Simulation summary

r²SCAN predicts that monoclinic Ca8ZnIn2 (#12) has a magnetic moment per atom of 0.0 μB/atom.
HISS gives NbW3 (Immm) a transverse elastic wave velocity in the polycrystal of 2.785 km/s and a θD^el of 367.2 K.
r²SCAN+rVV10 gives trigonal NaInAl2Br8 (#164) an in-plane (ab) electron effective mass of 0.34 m_e and an electron effective mass along [001] of 2.4 m_e.
r²SCAN+rVV10 with dielectric-dependent hybrid r²SCAN band edges gives CuInSe2(101) deposited on CuAlSe2(101) (remark: not checked against measurements) a valence band lineup (CuInSe2 measured from CuAlSe2) of 0.34 eV and a conduction band lineup (CuInSe2 measured from CuAlSe2) of -1.45 eV.
r²SCAN+rVV10 gives monoclinic AgTeCl (#12) a ρλ figure of merit along the worst transport axis of 140 ×10⁻¹⁶ Ω m².
HSE06+D3 predicts that RuH (Fm-3m) has a cell volume per atom of 7 Å3/atom.
r²SCAN+rVV10 gives NaLiGa2Te4 (I-4) a density of 4.46 g/cm3, an energy relative to competing phases of 31 meV per atom and a cohesive energy per atom of 3.04 eV/atom.
r²SCAN+rVV10 predicts that monoclinic C21H17AsO (#4) has an electron effective mass for density of states calculations of 11 m_e, a CB effective density of states at 300 K of 9.1e+20 cm⁻³, an energy offset of the second conduction band from the first of 0.00 eV, a hole mass of 25 m_e, a DOS effective mass m*_DOS (holes) of 12 m_e and an effective DOS Nv (T = 300 K) of 1.1e+21 cm⁻³.
r²SCAN+rVV10 predicts that cubic lanthanum bismuthide (#225) has a bulk elastic modulus of 53 GPa. In experiments on it, the bulk modulus is 52 GPa (rock salt (B1), powder, high-pressure synchrotron XRD).
r²SCAN gives tetragonal La2Pt4CuSi3 (#115) (remark: metallic, and in good metals electrons carry most of the heat) a B/G of 3.83, a speed of longitudinal sound waves of 4.31 km/s, a transverse wave speed cT of 1.89 km/s, a vm of 2.14 km/s, a TD of 242 K and a minimum phonon thermal conductivity of 0.65 W m⁻¹ K⁻¹.
r²SCAN gives Rh2PdB2 (Cc) an unscreened Drude ħω_p of 3.53 eV, a smallest eigenvalue of the unscreened plasma frequency tensor of 3.22 eV, a lowest plasmon energy ħω_pl of 23.30 eV, a −ε1/ε2 at 633 nm of 0.08, a solar absorptance αs (opaque) of 46 % and a visible light transmittance of a 10 nm film of 34 %.
r²SCAN+U predicts that Fe2CrO4 (P41) has an E_hull of 4 meV per atom and a density of 5.11 g/cm3.
r²SCAN gives cubic Ir8ZnAl7 (#221) a cell volume per atom of 13 Å3/atom.
LDA predicts that a (11-20)-oriented rhombohedral Sc2SiS surface (#166) (film 9.2 angstroms in thickness) has a work function Φ of 4.1 eV.
DD-RSH-CAM gives a Sb-on-Ga antisite (Sb_Ga) in tetragonal ordered Ga0.5Al0.5Sb (#122) a (2+/+) CTL below the CBM of 0.98 eV and a (+/0) CTL above the VBM of 0.88 eV.
PBEsol gives triclinic ordered Mg0.2Cd0.4Zn0.4O (#1) (-3% biaxial strain parallel to (001), zero out-of-plane strain) (remark: doubtful: it relaxed to a cell whose proportions differ from the given one's by over 8%) a computed Eg^dir of 0.449 eV.